CdN<sub>2</sub>Sr<sub>2</sub> (No. 139), spin-unpolarized | r²SCAN | density 5.16 g/cm³ | cohesive energy 3.39 eV/atom
Fe<sub>4</sub>Na<sub>3</sub>O<sub>8</sub> (No. 166) | r²SCAN | formation energy -1.67 eV per atom
AgPdSn<sub>2</sub> (No. 164) | PBEsol | elastic Debye temperature 198.4 K
Mo<sub>2</sub>O<sub>8</sub>ScTl (No. 164) | HSE06 | calculated least direct gap 4.84 eV
orthorhombic Br<sub>3</sub>CsPb | PBE | volume 41.9 Å³ per atom; vs expt.: volume 39.66 Å³/atom (293 K, diffraction)
NbSiC2 (P-4m2) | MACE-MPA-0 (machine-learned potential) | lowest optical phonon at the zone centre (negative if imaginary) 167.7 cm⁻¹
Cl<sub>8</sub>FeOs (No. 71) | HSE06 | calculated band gap 1.58 eV
MgSiN2 (R-3m) | PBEsol | lowest optical phonon at the zone centre (negative if imaginary) 283.6 cm⁻¹ | mean lattice thermal conductivity at 300 K 40.59 W/(m K) | lattice thermal conductivity across the c axis at 300 K 43.57 W/(m K) | lattice thermal conductivity along the c axis at 300 K 34.62 W/(m K) | mean lattice thermal conductivity at 300 K with a single isotope of each element 43.52 W/(m K); vs expt.: MgSiN2 (Pna21): thermal conductivity 23 W/(m K) (polycrystal, 300 K), thermal conductivity 23 W/(m K) (ceramic, 300 K)